According to r2SCAN + spin-orbit coupling, electron transport in TlIn3F10 (space group Pmma, orthorhombic) has a Seebeck coefficient at 600 K (doping 1e+18 per cm³) of -625 μV/K, a Seebeck coefficient at 600 K (doping 1e+19 per cm³) of -427 μV/K, a Seebeck coefficient at 600 K (doping 1e+20 per cm³) of -233 μV/K and a Seebeck coefficient at 600 K (doping 1e+21 per cm³) of -66 μV/K.

According to DFT-r2SCAN, BaZnPF (space group P4/nmm, tetragonal) has a bulk modulus of 60 GPa.

According to r2SCAN+rVV10 and r2SCAN, AsOF (space group P21) (remark: signs depend on the cell's orientation) has a piezoelectric strain coefficient (d14) of 4.2 pC/N, a piezoelectric strain coefficient (d16) of -2.7 pC/N, a piezoelectric strain coefficient (d21) of -10.2 pC/N, a piezoelectric strain coefficient (d22) of -15.8 pC/N, a piezoelectric strain coefficient (d23) of 10.6 pC/N and a piezoelectric strain coefficient (d25) of 11.9 pC/N.

According to PET-OMat-S (machine-learned potential), MnAlB (space group C2/m, monoclinic) has a shear modulus (Hill average) of 108.0 GPa, a Young's modulus (Hill average) of 262.9 GPa, a Poisson's ratio (Hill average) of 0.217, a longitudinal speed of sound in a polycrystal of 7.819 km/s, a transverse speed of sound in a polycrystal of 4.699 km/s and an elastic Debye temperature of 706.7 K.

At the DFT-r2SCAN level, IrPdZnGa (space group P4mm) shows a quadrupole coupling size (Zn) of 3.31 MHz, a highest NQR line (Zn) of 0.992 MHz, a field gradient Vzz (Ga) of -0.12 ×10²¹ V/m², a field gradient's asymmetry (Ga) of 0.00, a quadrupole coupling size (Ga) of 0.478 MHz and a highest NQR line (Ga) of 0.239 MHz.

According to HSE06+D3(BJ), a 2D sheet of VSnPtSe6 (space group Cm, monoclinic) (2L) has a surface electron affinity of 5.76 eV.

According to r2SCAN with HSE06 band edges, a Cu antisite on the In site in ordered CuIn0.5Al0.5Se2 (space group I-42m, tetragonal) has a unpaired electrons (charge 0) of 2 and a unpaired electrons (charge -2) of 0.00.

According to SevenNet-0 (machine-learned potential), ScZrTaO6 (space group P-31c) has a lowest optical phonon at the zone centre (negative if imaginary) of 42.42 cm⁻¹.

At the DFT-r2SCAN level, YNi2Ir3 (space group P6/mmm, hexagonal) shows a states at Fermi level with spin-orbit coupling of 0.78 per eV per atom and a cohesive energy with spin-orbit coupling of 5.85 eV/atom.

At the DFT-r2SCAN level, TaIr2 (space group C2/m, monoclinic) shows a permittivity at 633 nm (ε1) of 14 and a permittivity at 633 nm (ε2) of 30.

At the DFT (LDA) level, Ti (space group P6/mmm, hexagonal) (uniaxial [1-100] strain of +2.4%) shows a computed band gap of 0.00 eV. When unstrained Ti (P63/mmc) is measured, the band gap is 0 eV (a metal, no gap).

According to DFT-PBEsol, ordered In0.4Ga0.4Al0.2P (space group Imm2, orthorhombic) has a volume of 22.1 Å³ per atom.

According to DFT-r2SCAN, Sr2CaPt4Zn3 (space group P-4m2) has a quadrupole coupling size (Ca) of 1.90 MHz and a highest NQR line (Ca) of 0.407 MHz.

At the DFT-PBEsol level, KCoO2 (space group R-3m, rhombohedral) shows a volume of 10.9 Å³ per atom. Measurements on KCoO2 (P4/nmm) find a volume of 14.36 Å³/atom (diffraction).

According to r2SCAN + spin-orbit coupling, MnTi2SbO8 (space group Cmmm, orthorhombic) has a magnetic anisotropy constant of 0.87 MJ/m³ and a magnetic anisotropy energy of 0.71 meV per magnetic atom.

According to DFT-r2SCAN, V2Te2O9 (space group Fdd2, orthorhombic) has an elastic constant (C44) of 16.5 GPa, an elastic constant (C55) of 33.1 GPa and an elastic constant (C66) of 29.7 GPa.